Computed values

* Cr21Fe2C6 [Fm-3m]: r²SCAN C11 405 GPa, C12 153 GPa, C44 150 GPa
* Si2CN4 [Aea2], under biaxial strain of -3% in the (010) plane: r²SCAN E_strain 13.92 meV per atom, mean in-plane stress (negative in compression) -5.773 GPa
* Cd4Hg3S6Se [R3m]: r²SCAN atomic volume 26.2 A^3/atom
* MgSc2Ge2 [P4/mbm], (100) surface, 13.9 Å film: HSE (remark: doubtful: it includes the strain energy of another functional's geometry) surface energy σ 1.46 J/m^2
* MnZn2Ga [I4/mmm]: r²SCAN ε1 at 633 nm 5.8, imaginary dielectric function ε2(633 nm) 22
* AuAlAt4 [I-4]: HSE computed direct gap Eg^dir 2.28 eV, computed Eg^SOC 1.33 eV, computed direct band gap with SOC 1.33 eV
* EuCrAmSnO6 [F-43m]: r2SCAN+U site-resolved magnetic moment (Eu) 6.58 μB, site-resolved magnetic moment (Cr) -2.36 μB, site-resolved magnetic moment (Am) 6.09 μB, site-resolved magnetic moment (O) -0.04 μB
* Rb2CdGeBr6 [R-3]: r2SCAN+rVV10 shifted to the HSE06 gap ordinary index no at 589 nm (E ⊥ c) 2.25, nc(589 nm) 2.23
* Si5O(PO4)6 [R-3]: r²SCAN average Bader volume of Si 2.5 Å^3, average Bader volume of P 2.6 Å^3, average Bader volume of O 14.9 Å^3
* In3GaTe2S2 [Cm]: r2SCAN+D3(BJ) electron effective mass 0.22 mₑ
* AuAsF6 [F-43m]: r2SCAN+SOC spin-orbit-induced spin splitting in the valence band 3 meV, conduction band spin-splitting energy 0.00 meV
* Mg2NiPd [P4/mmm]: r²SCAN imaginary dielectric function ε2 (interband only) at 3 eV 11, imaginary dielectric function ε2 (interband only) at 5 eV 3.7
* amorphous Ge29Sn12Si9Te50: r2SCAN+rVV10 (remark: a learned potential made the glass; this method failed its lab check; its conductivities tend to be low) Allen–Feldman κ at 100 K 0.144 W m-1 K-1, Allen–Feldman κ at 150 K 0.150 W m-1 K-1, Allen–Feldman κ at 200 K 0.152 W m-1 K-1, Allen–Feldman κ at 250 K 0.154 W m-1 K-1, Allen–Feldman κ at 400 K 0.155 W m-1 K-1, Allen–Feldman κ at 500 K 0.155 W m-1 K-1
* Sr3Y2O6 [I4/mmm], electrons: r2SCAN+SOC peak τ-scaled power factor σS²/τ at 300 K 3.3 ×10¹⁰ W/(m K² s), peak τ-scaled power factor σS²/τ at 600 K 10 ×10¹⁰ W/(m K² s), peak τ-scaled power factor σS²/τ at 900 K 19 ×10¹⁰ W/(m K² s)
* Fe3Pt7(11-1) slab [C2/m]: r²SCAN (remark: on (11−1), S next to Fe and Pt, H to Pt) adsorption energy ΔE_ads of H2S dissociated into neighboring fragments, calculated with r2SCAN -1.51 eV
* YCo4B(10-10) slab [P6/mmm], Y2Co2-terminated, with CoB beneath and, on the other side, CoB-terminated, with 4 Co beneath: r²SCAN average surface energy 2.14 J/m^2, mean tensile surface stress averaged over in-plane directions 1.8 N/m
* C24H32Br2N4O6 [P-1]: r2SCAN+rVV10 electron m* (∥ a) 3.0 mₑ, me* at 12° from the (010) plane normal 33 mₑ
* MgZnAl [Pnma]: r²SCAN rigidity modulus 34.7 GPa, E-modulus 88.9 GPa, Poisson's coefficient ν 0.28, volumetric mass density 3.67 g/cm^3, bulk modulus (K) 67.7 GPa, universal anisotropy index A^U 0.64
* MgSnAsP [I212121], vacant arsenic site: DD-RSH-CAM charge-state transition level (+1/0) referenced to the VBM 0.76 eV, charge-state transition level (+1/0) under the CBM 1.10 eV, charge-state transition level (0/-1) referenced to the VBM 1.03 eV, charge-state transition level (0/-1) under the CBM 0.83 eV
* FeNbTe3 [P21/m], 600 K: r2SCAN+rVV10 median group velocity of heat-carrying phonons along the direction of lowest thermal conductivity 0.97 km s⁻¹, median lifetime of phonons carrying heat along the worst-conducting direction 30 ps
* La3BiCu2O8 [P4mm]: r2SCAN+U minimum Cu–O interatomic distance 1.99 angstrom, minimum Bi–O interatomic distance 2.32 angstrom, minimum La–O interatomic distance 2.34 angstrom
* La2NiGeO6 [C2/m]: r2SCAN+U avg. Bader charge (La) 2.16 e, avg. Bader charge (Ni) 1.34 e, avg. Bader charge (Ge) 2.52 e, avg. Bader charge (O) -1.36 e
* CuGa3As2Se2 [P-4m2]: r²SCAN volumetric mass density 5.40 g/cm^3, energy above the convex hull of competing phases 9 meV per atom, cohesive energy per atom 3.41 eV atom⁻¹
* In [I4/mmm], +1.6% strain along [110], no Poisson relaxation: r2SCAN+SOC density of states within about 0.2 eV of the Fermi energy 0.405 states/eV per atom, ⟨vF⟩ 16.23 10⁵ m/s, isotropically averaged Drude plasma energy 10.36 eV, orientationally averaged ρλ figure of merit 7.733 10⁻¹⁶ Ω m²; vs measured: unstrained In (I4/mmm): plasma energy 10.9 eV (unrestricted Drude plus two-Lorentz fit)
* NdP5O14 [P21/c]: r²SCAN C11 119 GPa, C12 18.2 GPa, C13 37.9 GPa, C22 96.0 GPa, C23 38.0 GPa, C33 134 GPa
* NaV5Se8 [Cm]: r²SCAN formation energy relative to the convex hull 19 meV per atom, cohesive energy per atom 4.22 eV atom⁻¹, volumetric mass density 5.14 g/cm^3
* Ba4HfS6 [R-3c], 300 K: r2SCAN+rVV10 cubic anharmonic force as a percentage of the harmonic force at classical thermal displacements 17, % of heat-carrying phonon scattering from 4ph processes 4, 100 × κC/(κP + κC) 11
* argyrodite Ag7PS6: HSE high-frequency relative permittivity 6.53, refraction index 2.56, Δn 0.000, electronic zero-frequency reflectivity R(0) 0.192, electronic polarisability 43.9 Å³ per formula unit
* Rb2SnSeS2 [C2/m]: r2SCAN+rVV10 per-atom electron population of the occupied Rb(4p) states 6.0, Rb 4p-band center vs. VBM (occupied states) -10.03 eV, per-atom electron population of the occupied Sn(5s) states 1.2, Sn 5s-band center vs. VBM (occupied states) -7.81 eV, per-atom electron population of the occupied Sn(5p) states 2.0, per-atom electron population of the occupied Se(4p) states 4.9
* Pb2O3 [R-3], 300 K: r2SCAN+rVV10 cubic anharmonic force as a percentage of the harmonic force at classical thermal displacements 18, % of heat-carrying phonon scattering from 4ph processes 5, 100 × κC/(κP + κC) 7
* scheelite-structured BaWO4(001) with a Pt(111) overlayer: r2SCAN+rVV10 (remark: this method failed a lab check: a work of adhesion's change between two substrates) work of separation W_sep 0.730 J/m^2, W_adh (upper limit 2 × metal surface energy) 0.729 J/m^2, equilibrium wetting angle θeq 131 deg
* MgWCo4Ga2 [P4/mmm]: PBEsol+DMFT long-time d-shell moment in the paramagnet (maximum over sites) 0.416 μB, instantaneous d-shell moment (maximum over sites) 1.428 μB, QP mass enhancement 1.761